First-principles data

Task: estimate the r²SCAN shifted to the HSE06 gap + spin-orbit coupling result for BiCuP2Se6 (P-31c).
Answer: computed E_onset − E_g 0.10 eV, direct optical absorption onset E_onset at 10 μm⁻¹ 1.77 eV, linear absorption coefficient (direct transitions, 589 nm) 34 per μm and theoretical maximum power conversion efficiency of a 0.5 μm thick solar cell from direct absorption 29.7 %

Q: What does HSE06 give for CaCoF5 (P2_1/c)?
A: The computed band gap E_g is 4.20 eV.

Task: estimate the r²SCAN-L result for FePd2 (Pnma).
Answer: density of electronic states g(E) within roughly 0.4 eV on either side of the Fermi level 0.778 states/eV per atom, spin polarisation in the vicinity of the Fermi level -62.08 % and max. atomic spin moment m_s 3.175 Bohr magnetons

Q: What does r²SCAN+rVV10 give for La2YSe3 (P-3m1)?
A: The DOS(E_F) is 0.57 per eV per atom.

Q: What does PET-MAD-S 1.6+D3(BJ) (machine-learned potential) give for CaMgPb2P4 (I-4)?
A: The lowest zone-center optical phonon frequency (negative if imaginary) is 62.01 1/cm.

Task: estimate the r2SCAN result for CaPtAl9 (P6_3/mmc).
Answer: intensity reflection coefficient at 450 nm 70 %, intensity reflection coefficient at 550 nm 67 %, intensity reflection coefficient at 633 nm 67 % and intensity reflection coefficient at 650 nm 67 %

Task: estimate the revPBE result for Hg7InS6Cl5 (P-1) (remark: it relaxed far from the starting structure).
Answer: volume 32.2 A^3/atom
Experimentally, Hg7InS6Cl5 (P-1) has a volume of 25.02 Å³/atom (293 K, diffraction).

Q: What does r2SCAN give for Rh(SO4)F (P-1)?
A: The rigidity modulus is 41.0 GPa, the elastic modulus (E) is 102 GPa, the transverse contraction ratio is 0.25, the density ρ is 4.43 g/cc, the bulk modulus B is 62.5 GPa and the A^U is 1.7.

Task: estimate the LDA result for RbAlPH (P6_3mc).
Answer: C13 23.26 GPa, C33 61.52 GPa, C44 28.86 GPa, Voigt-Reuss-Hill Poisson ratio ν_VRH 0.243, polycrystalline longitudinal sound velocity 5.310 km s⁻¹ and polycrystalline transverse sound velocity 3.095 km s⁻¹

Q: What does r2SCAN give for Sc2FeCuC (P4/mmm)?
A: The Néel temperature is 633 K, the mean-field critical temperature is 1030 K, the maximum magnon propagation speed is 100 km s⁻¹ and the spin-wave velocity along the slowest direction is 60 km s⁻¹.

Q: What does r2SCAN give for MnNi2Rh (I-4m2)?
A: The total magnetic moment per atom is 0.00 μB/atom.

Task: estimate the r²SCAN+rVV10 result for K2Np2HfSe6 (C2/m).
Answer: electron effective mass for density of states calculations 0.47 mₑ, effective density of states in the conduction band at 300 K 8e+18 cm⁻³, separation between the lowest conduction band and the next one of the same spin 0.22 eV, spin splitting between the conduction band edges 0.31 eV, hole effective mass 0.73 mₑ and hole density-of-states effective mass 0.91 mₑ

Task: estimate the PBEsol result for Cs2LiRhF6 (Fm-3m) (on the lattice of Rb2LiRhF6).
Answer: E_onset (α = 10 μm⁻¹) 5.290 eV, R at 589 nm 9.313 %, 589 nm refractive index 1.877, imaginary part of the refractive index at 589 nm 0.042, 193 nm refractive index 2.397 and imaginary part of the refractive index at 193 nm 1.459

Task: estimate the r2SCAN result for IrAu2Zn8 (Immm).
Answer: elastic constant C44 59.1 GPa, elastic constant C55 61.1 GPa and elastic constant C66 46.5 GPa

Q: What does r2SCAN give for a SiBCP(11-20) slab (P3m1)?
A: The surface ionization potential (IP) is 5.05 eV.

Q: What does HSE06 give for NdSiBO5 (P31) (remark: 4f levels left out)?
A: The computed band gap E_g is 7.21 eV.

Task: estimate the HSE06 result for LiAg2SbS4 (I-4) (+0.5% uniaxial strain along [110]).
Answer: lowest zone-center optical phonon frequency (negative if imaginary) 34.73 1/cm

Task: estimate the r²SCAN+SOC result for the (100) surface of Cs2MgBr4 (I4/mmm) (13.4 Å film).
Answer: conduction band minimum below the vacuum level 1.72 eV

Task: estimate the r²SCAN+rVV10 result for SrPdBi3 (Pmn21).
Answer: ρλ figure of merit along the worst transport axis 24.9 ×10⁻¹⁶ Ω m²

Q: What does r2SCAN give for Ti5AuSb3 (P63/mcm)?
A: The EFG V_zz (Sb) is 4.46 ×10²¹ V/m², the Sb NQCC (absolute value) is 58.5 MHz and the frequency of the uppermost Sb NQR line is 17.5 MHz.

Q: What does RPBE give for a Rh3Te8(10-11) slab (R-3) (slab: large)?
A: The H adsorption energy (RPBE) is -0.17 eV, the CH3 adsorption energy (RPBE) is 0.78 eV and the RPBE adsorption energy of H relative to that of CH3 is -0.95 eV.

Task: estimate the r²SCAN+rVV10 result for BaHfS3 (C2/m).
Answer: electron effective mass for density of states calculations 0.34 mₑ, effective density of states in the conduction band at 300 K 4.9e+18 cm⁻³, splitting between the lowest and second-lowest conduction bands 1.60 eV, hole effective mass 0.74 mₑ, hole density-of-states effective mass 2.2 mₑ and 300 K effective density of valence-band states N_V 8e+19 cm⁻³

Task: estimate the optPBE-vdW result for Sr2YAuO6 (Fm-3m).
Answer: Voigt-Reuss-Hill Poisson ratio ν_VRH 0.293, polycrystalline longitudinal sound velocity 5.823 km s⁻¹, polycrystalline transverse sound velocity 3.148 km s⁻¹ and Θ_D (elastic) 428.8 K

Task: estimate the r2SCAN result for Sc5Rh6Sn (Cmmm).
Answer: CIE 1976 lightness 72, color coordinate a* 3, b* 14 and C* 14